C16H14CdO7 [P-1] | r2SCAN+rVV10 | elastic constant C44: 6.8 GPa | elastic constant C55: 41.0 GPa | elastic constant C66: 10.6 GPa | elastic constant C14: 2.5 GPa | elastic constant C15: -27.3 GPa | elastic constant C16: 0.6 GPa
C15H10O3 [Cc] | r2SCAN with spin–orbit coupling | energy separation of the spin-split valence bands: 0.00 meV | spin splitting of the conduction band: 0.00 meV
trigonal Bi2TeS2 [P3m1] | DFT-HSE06 | calculated Eg (direct): 1.18 eV
triclinic C9H13ClN2O2 [P-1] | r2SCAN+rVV10 | ΔEf: -0.34 eV per atom
orthorhombic Fe3PtAl4 [Pmmm] | DFT-r2SCAN | density of electronic states at εF: 0.25 per eV per atom
rhombohedral CaLaMgTaO6 [R3] | DFT-r2SCAN | compression modulus: 141 GPa
cubic potassium metal (K) [Im-3m] | r2SCAN+rVV10 | calculated density: 0.87 g/cm^3 | cohesion energy: 0.92 eV per atom | density of states at the Fermi level: 0.715 per eV per atom [experiment: density 0.86 g/cm³ (bcc), cohesive energy 89 kJ/mol (atomization energy)]
tetragonal Ca2Rh5InP2 [P4/mbm] | DFT-r2SCAN | compression modulus: 137 GPa
tetragonal Pd5AgBi [P4/mmm] | DFT-r2SCAN | mean Bader charge on palladium atoms: -0.16 e | mean Bader charge on silver atoms: 0.16 e | mean Bader charge on bismuth atoms: 0.64 e
delta-MoN [P63mc] | DFT-r2SCAN | calculated band gap: 0.00 eV [experiment: band gap 0 eV (a metal, no gap)]
cubic TiPtCuAl [F-43m] | DFT-r2SCAN | shear modulus of elasticity: 46.3 GPa | elastic modulus: 128 GPa | Poisson's ratio (μ): 0.38 | calculated density: 9.70 g/cm^3 | K: 180 GPa | universal anisotropy index A^U: 7.4
tetragonal LiOH(001) with a cubic GaAs(100) overlayer | r2SCAN+rVV10 | separation work: 0.37 J m-2 | shortest interatomic distance across the interface: 1.98 Å | interfacial dipole shift: 2.78 eV